Calculated properties

Calculations on lanthanum cobalt oxyphosphide [No. 129] with r2SCAN with spin–orbit coupling yield a spin magnetization of 0.11 T. In experiments on it, the net moment is 0.0825 μB/atom (at 2 K, from Arrott plots of the magnetisation, on a powder).
Calculations on Ag2GeTe3 [Cmc21] with r2SCAN+rVV10 yield a root-mean-square displacement of silver atoms along a at 298 K of 0.194 Å, an rms vibrational amplitude of Ag in the b direction at 298 K of 0.210 Å, an rms displacement of Ag along c at 298 K of 0.202 Å, a root-mean-square displacement of germanium atoms along a at 298 K of 0.125 Å, an rms vibrational amplitude of Ge in the b direction at 298 K of 0.127 Å and an rms displacement of Ge along c at 298 K of 0.124 Å.
Calculations on C7H3NO6U [No. 14] with r2SCAN+rVV10 yield a valence-band hole effective mass at an angle of 9° to the reciprocal axis a* of 3.1 m0, a hole effective mass along the b axis of 7.2 m0 and a hole effective mass at 9 degrees from the crystallographic c direction of 9.0 m0.
With RPA@r2SCAN, we obtain for the Ru-Pd-Al compound RuPd3Al4 [No. 229] an E_mix (ref. PdAl and RuAl, both Pm-3m) of -23.41 meV/atom.
With r2SCAN+rVV10, we obtain for an orthorhombic Pd3S (001)/cubic CoSi2 (110) stack a W_sep of 3.04 J/m² and a shortest film–substrate distance of 2.34 Å.
With r2SCAN+rVV10, we obtain for the lithium tin selenide Li2SnSe3 [No. 9] an average Li Bader charge of 0.88 e, an average Sn Bader charge of 1.32 e and an average Se Bader charge of -1.03 e.
Calculations on the (001) surface of Sr-Ag-Sn compound Sr2Ag2Sn [No. 15] (terminated by a half-occupied layer of Sr, with Sn beneath and, on the other side, terminated by a half-occupied layer of Sr, with 2 Ag beneath) with DFT (r2SCAN) yield an average surface energy of 0.80 J/m² and a mean direction-averaged surface stress (tensile positive) of 0.5 N/m.
With r2SCAN+rVV10, we obtain for the TiN (100)–GeS monolayer interface an unrelaxed work of separation W_sep of 0.702 J/m², an interfacial spacing of 2.87 Å, a WF of the contact of 2.81 eV and a vacuum level (VL) shift due to the added sheet of 0.780 eV.
With SevenNet-0 (machine-learned potential), we obtain for ordered YTa0.5Nb0.5O4 [No. 3] a Hill shear modulus of 59.14 GPa, a VRH-averaged elastic modulus E of 153.7 GPa, a Poisson's ratio (Hill) of 0.300, an isotropic aggregate VP of 5.719 km s⁻¹, a transverse elastic wave velocity in the polycrystal of 3.059 km s⁻¹ and an elastic-constant Debye temperature TD of 436.1 K.
With DFT (PBEsol), we obtain for the Zr-Ti-Cu compound ZrTiCu [No. 123] an E_f of -0.1 eV/atom.
With DFT (LDA), we obtain for the Y-Cr-Ni compound YCrNi6 [No. 123] a calculated band gap Eg of 0.0 eV.
Calculations on Heusler alloy Ru2TiGe (at T = 300 K) with DFT (r2SCAN) yield a frequency at 50% cumulative lattice thermal conductivity for 100 nm grains of 149 cm^-1 and a frequency at 90% cumulative lattice thermal conductivity for 100 nm grains of 224 cm^-1.
With DFT (r2SCAN), we obtain for the lanthanum rhodium silver arsenide La2Rh3AgAs4 [No. 115] a density of states at the Fermi level of 0.47 per eV per atom.
With DFT (r2SCAN), we obtain for dilute Y substituting for Ta in cubic tantalum mononitride (remark: with a chemical potential of -0.6 eV for the replaced atom) an impurity solution energy relative to its pure element of -3.18 eV.
Calculations on the silver magnesium gallium selenide AgMgGaSe3 [No. 8] (at T = 300 K) with r2SCAN+rVV10 yield a phonon thermal conductivity along the a axis of 1.2 W/(m·K), a κL along b of 2.0 W/(m·K) and a LTC along the c-axis of 1.3 W/(m·K).
With DFT (r2SCAN), we obtain for FeGa2S4 [I-42m] (at 600 K) a lattice thermal conductivity of 7.4 W/(m·K), an isotopically pure lattice thermal conductivity of 7.4 W/(m·K), a lattice contribution to the thermal conductivity with 100 nm grains of 4.2 W/(m·K), a lattice thermal diffusivity of 3.9 mm²/s, an isochoric volumetric heat capacity of 1.91 MJ/(m³ K) and a heat-capacity-weighted anharmonic linewidth-to-frequency ratio in percent of 1.7.
With hybrid DFT (HSE06), we obtain for the calcium indium vanadium fluoride CaInVF6 [No. 149] a calculated band gap Eg of 3.2 eV.
With r2SCAN+rVV10, we obtain for Sr5As2OSe [No. 36] a cV(298 K) of 0.313 J g⁻¹ K⁻¹.
With an optimally tuned hybrid with spin-orbit coupling, we obtain for Hg3AsS4Cl [No. 186] (at the r2SCAN geometry) a calculated smallest direct band-gap energy Eg,dir of 3.03 eV.
Calculations on SrCa2Se3 [P-3m1] with r2SCAN+rVV10 and r2SCAN yield an average longitudinal optical (LO) phonon energy of 30 meV.
With DFT (PBEsol), we obtain for PbZrO3 [Pbam] (+3% biaxial strain in the (001) plane) a hole effective mass mh* harmonically averaged over directions of 0.668 m0, an E_strained − E_unstrained of 16.97 meV/atom and a mean in-plane stress σ∥ (positive = tensile) of 5.774 GPa.
Calculations on the potassium chromium tantalum selenide K3Cr3TaSe8 [No. 166] with r2SCAN+rVV10 yield a current spin polarisation P of 100 %.
Calculations on the Mg-Zn-Ga compound Mg3Zn6Ga5 [No. 59] with DFT (r2SCAN) yield a Zn 3d partial density of states at the Fermi level per eV per Zn atom of 0.009, a Ga 4s partial density of states at the Fermi level per eV per Ga atom of 0.050 and a Ga 4p partial density of states at the Fermi level per eV per Ga atom of 0.28.
Calculations on kesterite Ag2ZnSnTe4 with DFT (PBEsol) (remark: without LO-TO splitting) yield a highest phonon wavenumber at q = 0 (without LO–TO splitting) of 178 cm^-1.
Calculations on the Y-Pd-Ga compound Y3Pd7Ga4 [No. 12] with DFT (r2SCAN) yield a C46 of 4.1 GPa.
Calculations on Rb5AgO2(CO3) [Pmm2] with r2SCAN+rVV10 yield a mh* (∥ a) of 0.76 m0, a hole effective mass along the c axis of 28 m0 and a hole effective mass along the b axis of 29 m0.
With DFT (r2SCAN), we obtain for the sodium titanium arsenide Na8TiAs4 [No. 227] a hull distance of 0.0 meV/atom, a cohesive energy of 2.59 eV/atom and a density of 2.73 g/cc.
With DFT (r2SCAN), we obtain for CePd2Ge [Pnma] a Ce 5d partial density of states at the Fermi level per eV per Ce atom of 0.51, a Ce 4f partial density of states at the Fermi level per eV per Ce atom of 0.99, a Pd 4d partial density of states at the Fermi level per eV per Pd atom of 0.19, a Ge 4s partial density of states at the Fermi level per eV per Ge atom of 0.019 and a Ge 4p partial density of states at the Fermi level per eV per Ge atom of 0.44.
With DFT (PBEsol), we obtain for the (130) surface of hafnium aluminum carbide Hf4AlC2 [No. 63] an electron work function of 4.0 eV.
Calculations on the platinum indium selenide Pt2InSe3 [No. 164] with r2SCAN+rVV10 yield a calculated band gap Eg of 0.0 eV.
Calculations on Sr2MgBN3 [No. 123] with DFT (r2SCAN) yield a cell volume per atom of 16 Å³ per atom.
Calculations on N substituting for Se in PtGeSe [No. 29] with r2SCAN with HSE06 band edges yield a ZPL energy for electron capture by the 0 charge state of 0.44 eV, a reorganisation energy λ for electron capture by a centre of charge 0 of 0.45 eV, a mean phonon energy of the q → q − 1 electron-capture transition with q = 0 of 24 meV, a lower-bound estimate of the Huang–Rhys parameter S for electron trapping in charge state 0 of 18.6 and a classical energy barrier to non-radiative electron capture by the defect in charge state 0 of 0.00 eV.